1. YInSeS (space group P$\bar{6}$m2, #187): HSE06 + SOC undoped a-axis Seebeck coefficient at 600 K 248 μV/K, undoped a-axis Seebeck coefficient at 900 K 194 μV/K, Seebeck tensor component S$_{cc}$ at 600 K without doping 804 μV/K, Seebeck tensor component S$_{cc}$ at 900 K without doping 567 μV/K
2. Lu$_{1.25}$Sc$_{0.75}$O$_{3}$ (space group Ia$\bar{3}$, #206), chemically disordered alloy: HSE06 calculated E$_{g}$^SOC 5.52 eV
3. YInTe2 (space group C2/m): r2SCAN+rVV10 number of electrons in occupied 5p states per Te atom 4.6, centre of gravity of the occupied Te 5p states with respect to the top of the valence band -2.56 eV
4. Cr$_{2}$AuSe$_{4}$ (space group Fd$\bar{3}$m, #227): WC calculated energy band gap 0.0 eV
5. RbBiGeO$_{4}$ (space group P2$_{1}$/m, #11): r2SCAN number of electrons in occupied 4p states per Rb atom 6.0, centre of gravity of the occupied Rb 4p states with respect to the top of the valence band -9.08 eV, number of electrons in occupied 6s states per Bi atom 1.7, centre of gravity of the occupied Bi 6s states with respect to the top of the valence band -8.20 eV, number of electrons in occupied 6p states per Bi atom 1.4, centre of gravity of the occupied Bi 6p states with respect to the top of the valence band -3.30 eV
6. Ba$_{6}$TiO$_{8}$ (space group Fm$\bar{3}$m, #225): evGW@r2SCAN calculated smallest valence-to-conduction band gap at the same k-point 3.411 eV
7. Ga$_{7}$AlTe$_{3}$Se$_{5}$ (space group P3m1, #156), -0.75% equibiaxial strain in (0001): HSE06+D3(BJ) calculated smallest valence-to-conduction band gap at the same k-point 1.568 eV
8. BaMgBiF (space group P4/nmm, #129): HSE06 + SOC intrinsic Seebeck coefficient at 600 K with DOS scattering -355 μV/K, intrinsic Seebeck coefficient at 900 K with DOS scattering -230 μV/K
9. KPbAs (space group P6$_{3}$mc, #186): HSE06 calculated energy band gap 0.7 eV
10. SrLa2Ni9 (space group R-3m), neutral Ni vacancy (site 2 of 3), 36-atom cell: HISS (remark: doubtful: the average over energy may be far from the value at the Fermi level itself, and can even change the other way) average DOS within approximately ±0.4 eV of the Fermi level 0.334 states/eV per atom
11. Er$_{3}$Au$_{3}$Sb$_{4}$ (space group I$\bar{4}$3d, #220), (110)-oriented surface: r2SCAN+rVV10 surface energy 1.2 J m⁻²
12. Ba$_{4}$PtO$_{6}$ (space group R$\bar{3}$c, #167): r2SCAN+rVV10 atomic volume 17 Å^3/atom [measured: volume 17.26 Å³/atom (diffraction)]